Q: What does HSE06+D3 give for MnGa4 in Im-3m?
A: The a-axis length is 5.561 angstrom.
When it is measured, a = 5.596 Å (cubic PtHg4 type, 300 K, powder X-ray diffraction).

Task: estimate the DFT-r2SCAN result for Fe3Ti2Zr in P4/mmm.
Answer: λ at the reflectance dip 440 nm and reflectance at the dip minimum 48 %

Q: What does DFT-r2SCAN give for LaPt3B in P4mm?
A: The G is 63 GPa and the elastic modulus (E) is 170 GPa.

Task: estimate the r²SCAN+U result for LaCrWO6 in P-31c.
Answer: average chromium spin moment with its induced spin polarisation included 3 μB

Task: estimate the DFT-r2SCAN result for TmBi2O4Br in P4/mmm (remark: without LO-TO splitting).
Answer: highest Γ-point phonon frequency 557 cm^-1

Q: What does DFT-r2SCAN give for LaMgNiSn2(001) in P4/nmm (half a plane of Mg termination above Sn)?
A: The E_surf is 1.30 J m-2.

Q: What does DFT-r2SCAN give for the (110) surface of Fe11Si5 in Pm-3m (ending in Fe6Si2 over Fe5Si3 and, on the other side, ending in Fe5Si3 over Fe6Si2)?
A: The mean specific surface energy is 1.93 J m-2 and the mean direction-averaged surface stress (tensile positive) is 0.0 N/m.

Q: What does HSE06+SOC give for electrons in RuAsP in Pmn21?
A: The (S²σ/τ)_max at T = 300 K is 7.6 ×10¹⁰ W/(m K² s), the (S²σ/τ)_max at T = 600 K is 21 ×10¹⁰ W/(m K² s) and the (S²σ/τ)_max at T = 900 K is 44 ×10¹⁰ W/(m K² s).